Benchmark for spinel ZnFe2O4

Lattice thermal conductivity at 300 K: calculated: r2SCAN+U 20 W/(m K) | measured: 0.0406 W/(cm K), or 4.06 W/(m K) (thermal conductivity, ceramic, 293 K, sintered at 1300 C); 6.28 W/(m K) (thermal conductivity, spinel, 298 K, approximate); 0.04 W/(cm K), or 4 W/(m K) (thermal conductivity, ceramic, 300 K, sintered at 1300 C, longitudinal heat flow)
Bulk modulus: calculated: HSE06 hybrid DFT 186 GPa; r2SCAN+rVV10 188 GPa; BEEF-vdW 149 GPa; BLYP 144 GPa; r2SCAN meta-GGA 183 GPa; r2SCAN+U 184 GPa; PET-OMat, Reuss's bound at 300 K, on a structure that the potential relaxed and DFT didn't 151 GPa; r2SCAN+U, Reuss's bound at 300 K 178 GPa; RPBE 143 GPa; r2SCAN+D3 186 GPa; GGA-PBE 155 GPa; r2SCAN0 201 GPa; revPBE 146 GPa; PBE0 187 GPa | measured: 180 GPa (spinel, 298 K, isothermal, second-order Birch-Murnaghan fit, high-pressure X-ray diffraction); 182.4 GPa (franklinite, single crystal, adiabatic, synthetic crystal, ultrasonic); 178 GPa (spinel, powder, 298 K, isothermal, 3rd-order Birch-Murnaghan fit, K' free, high-pressure X-ray diffraction)
Band gap: calculated: mTASK, on the r2SCAN+U structure 2.26 eV; r2SCAN+U 1.89 eV; G0W0@HSE06 with spin-orbit coupling, on the r2SCAN+U structure 3.71 eV; PBEsol with ACBN0's U's, on the r2SCAN+U structure 1.03 eV; G0W0@r2SCAN with spin-orbit coupling, on the r2SCAN+U structure 2.38 eV; BEEF-vdW 0.58 eV; RPBE 0.54 eV; GLLB-SC, on the r2SCAN+U structure 4.49 eV; GW (G0W0@r2SCAN) 2.38 eV; PBEsol+DMFT at 600 K, paramagnetic, on the r2SCAN+U structure 4.20 eV; GGA-PBE 0.37 eV; HSE06 hybrid DFT 2.42 eV; r2SCAN meta-GGA 1.31 eV; r2SCAN0 3.90 eV | measured: 1.9 eV (spinel); 1.88 eV; 1.92 eV (optical gap); 1.91 eV (optical gap)
Debye temperature: calculated: r2SCAN+U 568 K | measured: 518.8 K (single crystal, from elastic constants, from ultrasonic elastic constants of Watanabe et al.)
C44: calculated: r2SCAN+U 94.9 GPa; GGA-PBE 75.6 GPa; revPBE 75.2 GPa; HSE06 hybrid DFT 101 GPa; r2SCAN+D3 90.3 GPa; HSE06+D3 102 GPa; revPBE+D3 75.7 GPa; RPBE 75 GPa; r2SCAN meta-GGA 90.3 GPa; BLYP 76.5 GPa; PBE0 101 GPa; r2SCAN0 108 GPa; PBE+D3 75.7 GPa; r2SCAN+rVV10 89.7 GPa | measured: 75.9 GPa (single crystal, 0 K, ultrasound velocity)
Volume: calculated: PBE+U 11.12 Å³/atom; r2SCAN+D3 10.6 Å³/atom; PBE+D3 10.75 Å³/atom; GGA-PBEsol 9.38 Å³/atom; HSE06 hybrid DFT 10.75 Å³/atom; GGA-PBE 10.94 Å³/atom; r2SCAN meta-GGA 10.67 Å³/atom; r2SCAN+U, at 300 K with vibrations 10.88 Å³/atom; revPBE 11.22 Å³/atom; r2SCAN+D4 10.84 Å³/atom; PET-OMATPES (a learned potential that was trained on r2SCAN), at its own relaxed structure and not DFT's 10.72 Å³/atom; LAK 11.01 Å³/atom; revPBE+D3 10.84 Å³/atom; r2SCAN+rVV10 10.58 Å³/atom | measured: 10.74 Å³/atom (diffraction)